Computed values

Crystal & Symmetry & System & Method & Result & lab value \\
\hline
NaCl-type SrTe & - & - & HSE & calculated smallest valence-to-conduction band separation at the same k-point 3.27 eV & smallest direct gap 3.6 eV (optical spectroscopy) \\
orthorhombic Cl3HgNa & No. 62 & - & HSE & calculated smallest valence-to-conduction band separation at the same k-point 4.11 eV; calculated energy gap including spin-orbit interaction 3.88 eV; calculated direct gap Eg,dir with spin-orbit coupling included 4.10 eV & - \\
antiferroelectric orthorhombic HfO3Pb & - & - & revPBE & calculated smallest valence-to-conduction band separation at the same k-point 2.90 eV & band gap 3.4 eV (perovskite, optical measurement) \\
monoclinic HfLi2Rb2S4 & No. 12 & - & HSE & calculated smallest valence-to-conduction band separation at the same k-point 2.46 eV; calculated energy gap including spin-orbit interaction 2.45 eV; calculated direct gap Eg,dir with spin-orbit coupling included 2.45 eV & - \\
monoclinic IO6Pb2Rb & No. 14 & - & HSE & calculated smallest valence-to-conduction band separation at the same k-point 3.97 eV; calculated energy gap including spin-orbit interaction 3.64 eV; calculated direct gap Eg,dir with spin-orbit coupling included 3.82 eV & - \\
Tl2TeI6 & P21/c & on the r2SCAN+rVV10 structure & LC-ωPBE & calculated smallest valence-to-conduction band separation at the same k-point 6.10 eV & optical gap 1.47 eV (optical) \\
monoclinic H5O8P2Tl & No. 15 & - & HSE & calculated smallest valence-to-conduction band separation at the same k-point 6.65 eV; calculated energy gap including spin-orbit interaction 6.23 eV; calculated direct gap Eg,dir with spin-orbit coupling included 6.23 eV & - \\
K3ZnNp2O9 & P-3m1 & - & HSE & calculated smallest valence-to-conduction band separation at the same k-point 2.12 eV & - \\
triclinic C2H3N3OS & No. 2 & - & r2SCAN+rVV10 & calculated smallest valence-to-conduction band separation at the same k-point 3.54 eV & - \\
monoclinic Cu3MnO16P4 & No. 6 & - & HSE & calculated smallest valence-to-conduction band separation at the same k-point 1.03 eV & - \\
cubic F6InNb & No. 225 & - & r²SCAN & calculated smallest valence-to-conduction band separation at the same k-point 3.18 eV & - \\
trigonal Ba3O9Rh2Y & No. 164 & - & HSE & calculated smallest valence-to-conduction band separation at the same k-point 0.72 eV & - \\